First-principles data

* Ge1 Mn1 Ru1 Ta1 in F-43m: r2SCAN shear modulus 121 GPa, modulus of elasticity in tension 313 GPa, Poisson's ratio (μ) 0.30, theoretical density 12.4 g/cc, bulk modulus (K) 258 GPa, elastic anisotropy (universal index) 0.01
* C1 Co2 in Pnnm, ε_[100] = +1.2%, uniaxial: MACE-MPA-0 (machine-learned potential) lowest zone-center optical phonon frequency (negative if imaginary) 87.31 cm-1
* Mg6Zn2NiO9 in P-3m1: r2SCAN cell volume per atom 9.4 A^3/atom
* Y2Ir2O7 in Fd-3m: r2SCAN (remark: without LO-TO splitting) highest phonon wavenumber at q = 0 (without LO–TO splitting) 677 cm-1; vs measured: highest zone-centre phonon = 700 cm⁻¹ (polycrystal, 295 K, Raman scattering)